Calculations on Ag$_{2}$Cs$_{2}$Te$_{4}$Zr (C222, orthorhombic) with r²SCAN+rVV10 yield a magnetic moment of 0.00 μB/atom.

Calculations on Al$_{2}$LiNi (P6$_{3}$/mmc, hexagonal) with r2SCAN yield an E$_{f}$ of -0.35 eV per atom.

Calculations on Cu$_{2}$MgO$_{4}$Tl$_{2}$ (I4/mmm, tetragonal) with r²SCAN+rVV10 yield a maximum altermagnetic spin splitting of 0.09 eV, an average AM spin splitting of 0.013 eV and an E(lowest non-altermagnetic order) − E(lowest altermagnetic order) of 0.3 meV per magnetic atom.

With r²SCAN, of the electrons alone, at long wavelengths, we obtain for CaNNa (P4/nmm, tetragonal) a refractive index of 2.420 and a linear birefringence of 0.100.

Calculations on delafossite AlCuO$_{2}$ (R-3m, rhombohedral) (under an applied pressure of 6 GPa) with PET-OMAD-S (machine-learned potential) yield a bulk elastic modulus of 204 GPa. Experimentally, AlCuO2 (R-3m) has a bulk modulus of 200 GPa (high-pressure X-ray diffraction).

Calculations on AlAuCu (F-43m, cubic) with SevenNet-0 (machine-learned potential) yield a C11 of 107.2 GPa, a C12 of 120.3 GPa and a C44 of -3.88 GPa.

Calculations on AsGeZr (P4/nmm, tetragonal) with r2SCAN yield an E$_{f}$ of -0.81 eV per atom.

With PBEsol, we obtain for BaSbTl$_{2}$ (P4/mmm, tetragonal) (wavelength: 633, thickness: 10) a C* value in CIELAB colour space of 1, a flat-surface absorptance averaged over the solar spectrum of 32 %, a luminous transmittance in daylight (10 nm film) of 25 %, a bandwidth of hyperbolic dispersion of 0.00 eV and a 633 nm reflectivity contrast between light polarizations of 1 points.

Calculations on the H interstitial in As$_{4}$CdP$_{10}$Pb (Pnma, orthorhombic) with the study of a defect (r²SCAN, against HSE06's band edges) yield a mid-gap defect formation energy in the most favourable chemical-potential limit of 1.31 eV and an E$_{f}$(H_i⁺, E$_{F}$ = E$_{VBM}$) of 0.33 eV.

Calculations on AgBaSb (P6$_{3}$/mmc, hexagonal) with PET-OMAD-S (machine-learned potential) yield a polycrystalline shear modulus in the Voigt-Reuss-Hill approximation of 26.47 GPa, a Young's modulus (Voigt–Reuss–Hill average) of 65.29 GPa, a C11 of 96.48 GPa, a C12 of 29.93 GPa, a C13 of 22.73 GPa and a C33 of 47.60 GPa.

Calculations on α-Ga (under an applied pressure of 5 GPa) with PBEsol yield a volume per atom of 17.8 Å3/atom. In the lab, Ga (Cmce) at ambient pressure shows a volume of 19.47 Å³/atom (diffraction).

Calculations on Rh/Ni2/Co1/Re1/Au1/Ag1 at +0.8% strain with spin-polarised PBEsol yield a Φ of 4.89 eV and a work per unit area to detach the cap of 6.73 J/m^2.

Calculations on GaSb at +1.5% strain with VASP (HSE06, coarse mesh) yield a radiative recombination constant B of 2.01 10⁻¹⁰ cm³/s, a log10 of the phononless electron Auger coefficient of -28.44 cm⁶/s and an energy offset of the lowest satellite valley (X or L) of 0.269 eV.

Calculations on CoSnV (F-43m, cubic) (using the NbCoSn cell parameters) with LDA (VWN) yield a maximum spin magnetic moment on a single atom of 0.000 μB.

Calculations on tetragonal HgGa₂GeP₄ (No. 121) with r2SCAN yield a magnetic moment of 0.00 μB/atom.

With PBE, we obtain for In$_{5}$RuTh (P4/mmm, tetragonal) a magnetic moment of 0.00 μB/atom.

Calculations on ZnTe (R3m) with LDA yield an E$_{f}$ of -0.38 eV per atom. Experimentally, ZnTe (F-43m) has a formation enthalpy of -28.1 kcal/mol (298 K).

With SCAN, we obtain for KMgCl3 (Pm-3m) (remark: without LO-TO splitting) a top zone-centre optical mode of 285 cm-1.

With r²SCAN+U, we obtain for NiThF6 (R-3) (remark: the magnetic order is undecided) a magnetic moment of 0.25 μB/atom.

Calculations on rutile SnO2 (P42/mnm) with GW (G0W0 from PBE) yield a calculated E$_{gap}$ of 2.40 eV. As measured, SnO2 (P42/mnm) has a band gap of 3.6 eV (tetragonal).

With r²SCAN+rVV10 with independent particles and r²SCAN+rVV10's gap, where absorption reaches 1 per μm, we obtain for Cs$_{2}$PtSb$_{2}$ (Cmcm, orthorhombic) (remark: by direct transitions alone, 0.09 eV above the indirect gap) an optical absorption edge taken at α = 1 μm⁻¹ of 1.01 eV.

Calculations on Zr2Ru2SbTe (P-4m2) with r2SCAN yield a density ρ of 8.41 g cm⁻³, an energy relative to the most stable decomposition products of 52 meV/atom, an atomisation energy per atom of 5.54 eV per atom and a D(E$_{F}$) of 0.99 per eV per atom.

With the Bethe-Salpeter equation (on r²SCAN's bands), we obtain for ReO3-type F$_{3}$Sc (gap: G0W0) a S$_{1}$ exciton binding energy (BSE) of 2.832 eV, an energy of the first bright exciton relative to the lowest singlet exciton of 92 meV, a total oscillator strength per unit volume of the lowest-energy bright exciton of 13.97 per nm³, a polarization-maximized oscillator strength of the lowest bright excitonic transition of 14.0 per nm³ and an exciton singlet–triplet splitting of 140.1 meV.

With r²SCAN+rVV10, we obtain for Ta$_{2}$TiW (Fm-3m, cubic) a density ρ of 14.53 g cm⁻³, an atomisation energy per atom of 7.51 eV per atom and a D(E$_{F}$) of 1.106 per eV per atom.

With PBE, we obtain for Al$_{2}$CoCu (Fm-3m, cubic) a volume per atom of 12.5 Å3/atom.

With r²SCAN+U, we obtain for monoclinic CeMgF₆ (No. 14) a G of 18.5 GPa and a Young modulus of 32 GPa.

With LDA, we obtain for D022 Al$_{3}$V (+4.5% strain along [110], no Poisson relaxation) (remark: doubtful) a DOS within ~0.2 eV of E$_{F}$ of 0.211 states/eV per atom.

With r2SCAN, we obtain for Pt2In3 (P-3m1) a DOS within ~0.2 eV of E$_{F}$ of 0.206 states/eV per atom, a directionally averaged bare plasma frequency of 5.375 eV, an intraband plasma frequency ω$_{p}$ (E ∥ ab) of 5.879 eV, a c-axis unscreened plasma energy of 4.189 eV, a direction-averaged ρλ of 18.63 10⁻¹⁶ Ω m² and a resistivity–mean free path product in the basal plane of 15.82 10⁻¹⁶ Ω m².

With HSE06@PBE, we obtain for CLi$_{2}$N$_{2}$ (I4/mmm, tetragonal) ([001] axis strained uniaxially by -1%) a calculated E$_{gap}$ of 4.82 eV.

Calculations on NbO$_{6}$ScTi (P4$_{2}$nm, tetragonal) with r2SCAN yield an optical dielectric constant of 5.85, a frequency of the lowest Γ-point optical mode of -87 cm-1 and a frequency of the highest optical mode at the Γ point (LO–TO splitting included) of 825 cm-1.

With PBEsol, we obtain for rock-salt SrSe (Fm-3m) (-2.4% biaxial strain in the (001) plane) a lowest zone-centre optic mode frequency (negative when imaginary) of 124.8 cm-1, a mean κ$_{lat}$ (T = 300 K) of 18.88 W/(m K), a lattice contribution to the thermal conductivity normal to the c axis at 300 K of 21.46 W/(m K), a lattice contribution to the c-axis thermal conductivity at 300 K of 13.72 W/(m K) and a mean phonon thermal conductivity κ$_{ph}$ at 300 K, excluding phonon-isotope scattering of 20.11 W/(m K).

Calculations on tetragonal LaOF (P4/nmm) with r2SCAN yield a magnetic moment of 0.00 μB/atom.